In3AlP4 (P-43m); hybrid DFT (HSE06); calculated band gap 2.0 eV; vs measured: In3AlP4 (alloy, P63mc): band gap = 2.05 eV (nanostructure, 300 K, cathodoluminescence)
GaHo3S6 (Cmc2_1); DFT (r2SCAN); electron effective mass 0.86 electron masses
I-42m Zr3GeO8(101) on P63mc GaN(11-20), fit 2; r²SCAN+rVV10; work of separation 1.97 J/m²; shortest distance across 1.88 Å; interface dipole 0.118 eV
LaPd2GeSb (P4/nmm), (101) surface; DFT (r2SCAN); work function 3.3 eV
amorphous W79Si21; DFT (r2SCAN) (remark: a learned potential made the glass; some cells are partly ordered; this method failed its lab check); total thermal conductivity (600 K) 9.72 W/(m K)
Zn2AsAt (I-42d); hybrid DFT (HSE06); calculated band gap 1.6 eV
PtRh5Cr6 (Immm); DFT (r2SCAN); states at the Fermi level per eV per atom of its element (Cr 3d) 0.92; states at the Fermi level per eV per atom of its element (Rh 4d) 0.71; states at the Fermi level per eV per atom of its element (Pt 5d) 0.36
YSc2Au4In (R-3m); DFT (r2SCAN); reflectance (450 nm) 46 %; reflectance (550 nm) 56 %; reflectance (633 nm) 62 %; reflectance (650 nm) 62 %
ordered K0.5Na0.5TlI2 (P2/m); DFT (LDA); volume 38 Å³ per atom
cubic CaTiO3 (Pm-3m); DFT (r2SCAN); median energy of the optical transitions 6.418 eV
NaSrVO4 (P21/c); DFT (r2SCAN); energy above hull 0.0 meV/atom; cohesive energy 5.54 eV/atom; density 3.75 g/cm³
Li6Si2O7 (P-42_1m); DFT (r2SCAN); largest longitudinal e 0.00 C/m²; largest longitudinal d 0.0 pC/N; largest shear d 0.1 pC/N; size of hydrostatic d 0.0 pC/N; largest longitudinal g 0.3 mV m/N; largest thickness coupling k2 0.0 %
YPt2 (100) on top of Pd2B (101); r²SCAN+rVV10; work of separation 3.43 J/m²; shortest distance across 2.13 Å; contact potential -1.68 eV
δ-Ga2O3; DFT (r2SCAN); formation energy -2.1 eV per atom; vs measured: Ga2O3 (C2/m): formation enthalpy = -1089 kJ/mol (298.15 K)
GaSc2Sb (Cmcm); DFT (r2SCAN); elastic constant (C11) 130 GPa; elastic constant (C12) 30.8 GPa; elastic constant (C13) 57.6 GPa; elastic constant (C22) 151 GPa; elastic constant (C23) 27.6 GPa; elastic constant (C33) 127 GPa
CaMoF6 (R-3); hybrid DFT (HSE06); sizes of the largest moments within atomic spheres (Mo) 1.12 μB